Crystal; Symmetry; Case; Theory; Remark; Result; experiment
AuAlGeTe3; R3m; -; derived from perturbation theory for the dielectric response (r2SCAN); -; "largest principal refractive index 5.01; average Ge BEC 5.23 e"; -
TaSiC2; P-4m2; -; MACE-MPA-0 (machine-learned potential); without LO-TO splitting; highest phonon wavenumber at q = 0 (without LO–TO splitting) 564 cm-1; -
(PCl3)(PIBr2Cl2); Cm; -; r2SCAN+D4; -; crystal density 2.47 g/cm^3; -
Y2ScH3Te3; P-62m; -; r2SCAN+rVV10; -; "crystal density 6.10 g/cm^3; energy above the lowest-energy combination of other phases 13 meV atom⁻¹; E_coh per atom 4.31 eV/atom"; -
B2 MgAu; -; -; r2SCAN meta-GGA; -; volume 17.5 Å3/atom; volume 17.31 Å³/atom (diffraction)
IrAl3; P6_3/mmc; biaxial ε∥ = -1.5%, (0001) plane; optB88-vdW; -; calculated band gap 0.00 eV; -
β-BaZr(PO4)2; -; -; HSE06 hybrid DFT; -; calculated band gap 5.68 eV; -
Rh2FeGa; Fm-3m; -; r2SCAN meta-GGA; -; calculated band gap 0.00 eV; -